First-principles data

crystal & symmetry & case & functional & remark & result & expt. \\
\hline
cubic VSiF6 & Fm-3m & - & r²SCAN+U & the magnetic order is undecided & net spin moment 0.00 Bohr magnetons per atom & - \\
Al4SbAs3 & P-43m & - & PBEsol & doubtful & average ε_∞ 10.68; n_∞ (orientational average) 3.269 & - \\
orthorhombic Cs4Cu4S5 & Cmmm & - & r²SCAN & - & density ρ 4.49 g/cm3; cohesion energy 3.35 eV atom⁻¹; DOS at E_F 0.59 per eV per atom & - \\
rhombohedral Hf2Zr2CN3 & R-3m & - & r²SCAN, for the best-conducting or the mean polarisation & above a zero of ε1 at 2.75 eV that is too damped to count & lowest plasmon energy (best-conducting or mean polarization) 16.51 eV & - \\
cubic ordered Mg0.25Cd0.75Se & P-43m & start: r²SCAN & GW (G0W0 from r²SCAN) & - & calculated E_g 2.44 eV & - \\
orthorhombic YRh3Si2 & Cmmm & - & r²SCAN+rVV10 & - & density ρ 8.05 g/cm3; cohesion energy 6.35 eV atom⁻¹; DOS at E_F 0.205 per eV per atom & - \\
orthorhombic Tl4Hg3F4 & Pmm2 & - & optB86b-vdW & - & density ρ 9.22 g/cm3; decomposition energy (negative if stable) 35 meV per atom & - \\
L12 ScGa3 & Pm-3m & -0.75% biaxial strain in the (111) plane & PBE & - & lowest zone-center optical phonon frequency (negative if imaginary) 128.7 cm^-1 & - \\
BaCu2O4 & I41/a & - & r²SCAN & - & ε_∞ 8.26; lowest zone-center optical phonon frequency 111 cm^-1; maximum zone-center phonon frequency with LO-TO splitting 676 cm^-1 & - \\
LaRuSn & C2/m & - & r²SCAN & - & net spin moment 0.00 Bohr magnetons per atom & - \\
tetragonal Sr2TiNbO6 & P4/mmm & - & PBE & - & formation energy -3.01 eV atom⁻¹ & - \\
KNiBO3 & P213 & - & r²SCAN+U & - & formation energy -2.04 eV atom⁻¹ & - \\
monoclinic PbHg2I6 & C2/m & - & r²SCAN+rVV10 & - & formation energy -0.43 eV atom⁻¹ & - \\
tetragonal CsYS4 & P4/nbm & - & HSE06 & - & calculated E_g (direct) 2.23 eV & - \\
Sn3GeSSe7 & Pm & sheet, 2 layers & PBE+D3(BJ) & - & energy of cleavage 0.37 J/m2 & - \\
tetragonal Ti2TcH2 & I4/mmm & - & r²SCAN & - & resistivity ρ at 300 K 15.0 uOhm cm & - \\
orthorhombic MnFeNi2P2 & Pmn21 & +2% uniaxial deformation along [100] & r²SCAN & - & net spin moment 0.81 Bohr magnetons per atom & - \\
α-cristobalite GeO2 & P41212 & (001) surface, 7.2 Å film & PBE+D3 & - & surface electron affinity 5.85 eV & - \\
monoclinic AgMg2InS4 & Cm & - & HSE06 & - & calculated E_g (direct) 1.72 eV & - \\
tetragonal La4310 & - & - & PBEsol & doubtful & maximum local spin moment 0.110 μB & - \\
rhombohedral calcium hexafluorosilicate & R-3 & anion: F & r²SCAN & - & hydrolysis reaction energy ΔE for HF generation 0.39 eV per H₂O & - \\
antifluorite sodium selenide & Fm-3m & +1% biaxial strain parallel to (111) & r²SCAN & - & V/N 26.2 A^3/atom & unstrained Na2Se (Fm-3m): volume = 26.31 Å³/atom (diffraction) \\
monoclinic CuFe4VO8 & C2/m & - & r²SCAN+U & - & maximum on-site magnetic moment 3.75 μB; magnetic polarization J 0.16 T; spin polarization ratio at the Fermi energy (absolute value) 100 %; magnetic energy difference ΔE = E_other − E_FM (lowest-energy other order) -152 meV per magnetic atom & - \\
tetragonal cobalt orthosilicate & I-42d & double counting: following, kelvin: 600 & PBEsol+DMFT at 600 K & - & magnetic-ion character at the poorer band edge in DMFT, set to 0 if gapless or if a wide band determines the gap 0.0 %; mean persistent Co moment (DMFT) 2.9 μB & - \\